[r2SCAN+U] Fe2O(AsO4) (#14): mean atomic volume = 13.3 A^3/atom
[r2SCAN+U] Ca2AlCrO5 (#46): mean atomic volume = 11.8 A^3/atom
[r²SCAN] LuZrCo2Si6 (Amm2): mean atomic volume = 15.2 A^3/atom
[r2SCAN+rVV10] CsI4 (#14): mean atomic volume = 45.6 A^3/atom
[MACE-MPA-0 (machine-learned potential)] antifluorite Na2Se (#225): mean atomic volume = 26.7 A^3/atom [lab value: volume 26.31 Å³/atom (diffraction)]
[r2SCANh] ZnBeGe2N4 (Amm2): mean atomic volume = 10.2 A^3/atom
[r²SCAN] AcSCl (#216): mean atomic volume = 29.3 A^3/atom
[SevenNet-0 (machine-learned potential)] NiAl5 (Cmmm): mean atomic volume = 15.0 A^3/atom